Calculated properties

HSE12 gives the (10$\bar{1}$1) surface plane of Ta$_{12}$Cr intermetallic [R$\bar{3}$m] (thickness t = 9.2 Å) (remark: doubtful: it includes the strain energy of another functional's geometry) a γ$_{surf}$ of 2.67 J/m².
r2SCAN gives Y$_{2}$Si$_{2}$O$_{7}$ [Pnma] a calculated band gap E$_{g}$ of 5.95 eV.
r2SCAN gives Ta$_{6}$Cr$_{5}$Fe intermetallic [Immm] a magnetic moment of 0.25 μB per atom.
HSE06 + SOC gives Ge$_{0.5}$Si$_{0.5}$/Ge$_{0.21875}$Si$_{0.78125}$, (001) orientation, at the in-plane lattice constant of Si a conduction band offset (second layer relative to the first layer) of -0.116 eV, a valence band offset (first layer relative to the second layer) of 0.291 eV, a calculated band gap of the first layer of 0.781 eV and a calculated band gap of the second layer of 0.956 eV.
r2SCAN gives RbCaF3 [Pm-3m] a mean atomic volume of 17.6 Å^3/atom. As measured, it has a volume of 17.56 Å³/atom (diffraction).
r²SCAN+rVV10 predicts that the vanadium ruthenium cobalt silicide VRuCoSi$_{3}$ [R3m] (ε$_{biax}$ = +2% in the (0001) plane, all other strains zero) has a D(E) averaged from about 0.2 eV below to about 0.2 eV above E$_{F}$ of 0.690 states/eV per atom, an E$_{strained}$ − E$_{unstrained}$ of 14.80 meV/atom and an average in-plane stress (tensile positive) of 7.909 GPa.
AFQMC gives ZnCN2 [R-3m] a cohesive energy E$_{c}$ of 4.700 eV per atom.
rev-vdW-DF2 gives ScZrIn intermetallic [P6$_{3}$/mmc] a calculated band gap E$_{g}$ of 0.00 eV.
PBEsol predicts that Sr2Hf3O8 [C2/m] has a mean atomic volume of 14.9 Å^3/atom.
r2SCAN predicts that the tantalum indium boride Ta$_{3}$InB$_{2}$ [P6$_{3}$/mmc] has a L* value of 75, a CIELAB a* (+ red, − green) of 3, a b* of 3 and a C* (CIELAB color) of 4.
r²SCAN+rVV10 predicts that AlAgTeS [I2$_{1}$2$_{1}$2$_{1}$] has an average electron effective mass of 0.24 m_0.
r²SCAN+U predicts that VK$_{2}$H$_{2}$F$_{8}$ [P2$_{1}$/c] has a magnetic moment of 0.08 μB per atom.
r2SCAN gives ZrAgZn$_{17}$ intermetallic [R3m] a reflectivity for light of wavelength 450 nm of 67 %, a reflectivity for light of wavelength 550 nm of 65 %, a reflectivity for light of wavelength 633 nm of 63 % and a reflectivity for light of wavelength 650 nm of 64 %.
r2SCAN gives Sr$_{2}$Ni$_{5}$Ga$_{4}$ intermetallic [Fmmm] a L* value of 77, a CIELAB a* (+ red, − green) of 3, a b* of 11 and a C* (CIELAB color) of 12.
Boltzmann equation in the hybrid HSE06 predicts that V$_{2}$P$_{3}$O$_{10}$ [P2$_{1}$/m] has a relative weight of the Wigner coherence term in κ$_{lat}$ at room temperature (BTE with the HSE06 hybrid functional) of 5.33 % and a mean phonon Γ/ω (HSE06, 300 K) of 1.4 %.
r2SCAN predicts that Mg8Zn2Sn [C2/m] has a DOS(E$_{F}$) (with SOC) of 0.33 per eV per atom.